As measured, Ni2ZrSn (Fm-3m) has a Debye temperature of 318 K (Heusler). vdW-DF3-opt2 gives Ni2ZrSn (space group Fm-3m) a longitudinal speed of sound of 5.01 km/s, a transverse speed of sound of 2.35 km/s and a Debye temperature of 312 K.
r2SCAN+rVV10 predicts that monoclinic In2Se5 (space group Cc) has an electrons per atom (filled shells, In 5s) of 1.0, a band centre from the valence band top (filled shells, In 5s) of -5.79 eV, an electrons per atom (filled shells, In 5p) of 1.5, an electrons per atom (filled shells, Se 4p) of 4.3 and a band centre from the valence band top (filled shells, Se 4p) of -2.55 eV.
r2SCAN+U predicts that rhombohedral Fe4CoZnO8 (space group R3m) has a site moments (Co) of -2.41 μB.
hybrid DFT (HSE06) predicts that Nb on the Ti site (Nb_{Ti}) (site 2 of 2) in hexagonal GaTi4C2Se (space group P-6m2) (site fraction 1/16) has a density of states within about 0.4 eV of the Fermi level of 0.227 states/eV per atom.
DFT (r2SCAN) predicts that monoclinic B8O (space group Cm) has a lattice thermal conductivity in its best direction at 300 K by the Boltzmann equation in r2SCAN of 132.96 W/(m K).
DFT (r2SCAN) gives the (101) surface of BaGe2 (space group Pnma) (ending in Ge over BaGe3) a filled surface states above valence top of 0.15 eV and a tensile surface stress averaged over directions of 0.1 N/m.
DFT (r2SCAN) predicts that Y3Ir3Ga (space group Cmcm) has an interband ε2 (3 eV) of 13 and an interband ε2 (5 eV) of 8.0.
DFT (r2SCAN) predicts that petedunnite (ZnCaSi2O6) has an isochoric specific heat at 298 K of 0.658 J/(g K).
DFT (PBEsol) gives monoclinic Ag5Pt7 (space group P2/m) a formation energy of 0.03 eV per atom.
Measurements on WS2 (P63/mmc) find a Young's modulus of 302.4 GPa (monolayer). r2SCAN+rVV10 gives rhombohedral tungsten disulfide a shear modulus of 42 GPa and a Young's modulus of 103 GPa.
DFT (r2SCAN) predicts that tetragonal SnPdRhLaSb (space group P4/nmm) has a field gradient Vzz (Sb) of 1.03 ×10²¹ V/m², a field gradient's asymmetry (Sb) of 0.00, a quadrupole coupling size (Sb) of 13.5 MHz and a highest NQR line (Sb) of 4.06 MHz.
PET-OMat-S (machine-learned potential) predicts that Ru2NiAl3 (space group P-3m1) (at 5 GPa) (remark: without LO-TO splitting) has a highest zone-center phonon of 363 cm⁻¹.
DFT (r2SCAN) gives monoclinic SnHfSr2O6 (space group P2_1/c) a rms displacement at 298 K (Sn, a) of 0.052 Å, a rms displacement at 298 K (Sn, b) of 0.051 Å, a rms displacement at 298 K (Sn, c) of 0.051 Å, a rms displacement at 298 K (O, a) of 0.084 Å, a rms displacement at 298 K (O, b) of 0.089 Å and a rms displacement at 298 K (O, c) of 0.085 Å.
DFT (r2SCAN) gives tetragonal Cd3SnSe4 (space group I4/mmm) (ε_biax = -3% in the (001) plane) a density of states within about 0.2 eV of the Fermi level of 0.145 states/eV per atom and a mean in-plane stress, positive in tension of -4.484 GPa.
r2SCAN+rVV10 gives the VS2/1L phosphorene contact a unrelaxed work of separation of 0.346 J/m², a spacing of 3.255 Å, a work function of the contact of 5.668 eV and a change of vacuum level on adding the sheet of -0.435 eV.
r2SCAN shifted to the HSE06 gap gives V2FeRuAs2 (space group Pm) a theoretical onset above band gap of 0.66 eV, an onset of direct absorption at 10 per μm of 2.10 eV, a direct absorption at 589 nm of 11 per μm and an efficiency of an ideal solar cell 0.5 μm thick by direct absorption of 18.3 %.
r2SCAN+U+rVV10 shifted to the HSE06 gap gives rhombohedral CrAgNa2Br6 (space group R3) a refractive index at 589 nm (across c) of 2.27 and a refractive index at 589 nm (along c) of 2.32.
DFT (r2SCAN) gives hexagonal Ir3Re (space group P6_3/mmc) an interband ε2 (3 eV) of 36 and an interband ε2 (5 eV) of 12.
DFT (r2SCAN) predicts that cubic GaCoVLi (space group F-43m) has a formation energy of -0.23 eV per atom.
HSE06 with spin-orbit coupling, on the junction's k-mesh predicts that α-gallium oxide has a theoretical band gap of the junction's crystal, with spin-orbit coupling of 4.70 eV.
DFT (PBEsol) gives orthorhombic NiPdCo (space group Imm2) (ε_biax = -0.8% in the (001) plane) a volume of 11.8 Å³ per atom.
DFT (r2SCAN) gives PdS2O7 (space group P21/c) a largest spin moment within a sphere of 1.40 μB and a best other order less best altermagnet of -7.3 meV per magnetic atom.
r2SCAN with HSE06 band edges predicts that a samarium antisite on the lead site in Al3O8Pb2Sm (space group Pn-3m) (in the growth that favours it most) (remark: further charges may be stable; The perfect crystal gains by a distortion that a defect or a carrier set off in another calculation, so it is probably unstable at 0 K, and these numbers are for the undistorted form) has a formation energy with Fermi level in mid gap of 0.51 eV.
DFT (r2SCAN) predicts that HP-SnPdLa has a ratio of the second-greatest to the greatest of the three principal plasma energies of 0.60, a share of sunlight that a flat surface absorbs of 46 %, a transmittance of daylight through a film 10 nm thick of 24 %, a plasmonic quality −ε1/ε2 at 800 nm of 0.00, a reflectance at 800 nm of 57 % and a contrast of the reflectance between polarisations at 800 nm of 5 points.
DFT (r2SCAN) gives cubic AlAu2Sc (space group Fm-3m) a phonon-limited resistivity at 300 K of 40.0 μΩ cm.
DFT (r2SCAN) gives SrPd3P (space group P4mm) a mean Bader basin volume (Sr) of 17.6 Å³, a mean Bader basin volume (Pd) of 20.4 Å³ and a mean Bader basin volume (P) of 15.5 Å³.
r2SCAN + spin-orbit coupling predicts that MoCo8 (space group I4/mmm) has a magnetic anisotropy constant of -0.34 MJ/m³, a magnetic anisotropy energy of -0.027 meV per magnetic atom and a spin magnetisation of 1.50 T.
DFT (r2SCAN) predicts that Sc4Pd3Sn (space group R-3m) has an electrons per atom (filled shells, Sn 5p) of 3.3 and a band centre from the Fermi level (filled shells, Sn 5p) of -3.01 eV.
r2SCAN+rVV10 gives monoclinic EuPSe3 (space group P2_1/c) (calculated at 600 K) a frequency below which heat is carried (50%) of 27 cm-1 and a frequency below which heat is carried (90%) of 66 cm-1.
MACE-MPA-0 (machine-learned potential) gives Fe7Al2 (space group P-3m1) (+3.6% biaxial strain in the (0001) plane, other dimensions held) (remark: without LO-TO splitting) a highest zone-center phonon of 310 cm⁻¹.
When In5AgS8 (alloy, Fd-3m) is measured, the electron mass is 0.2 m_e (fit to temperature-dependent Hall data). r2SCAN+rVV10 gives tetragonal In5AgS8 (space group P-42m) an electron effective mass of 0.21 electron masses.
DFT (r2SCAN) predicts that hexagonal AlCa6N5 (space group P6_3/mcm) has a highest polar longitudinal frequency of 829 cm-1.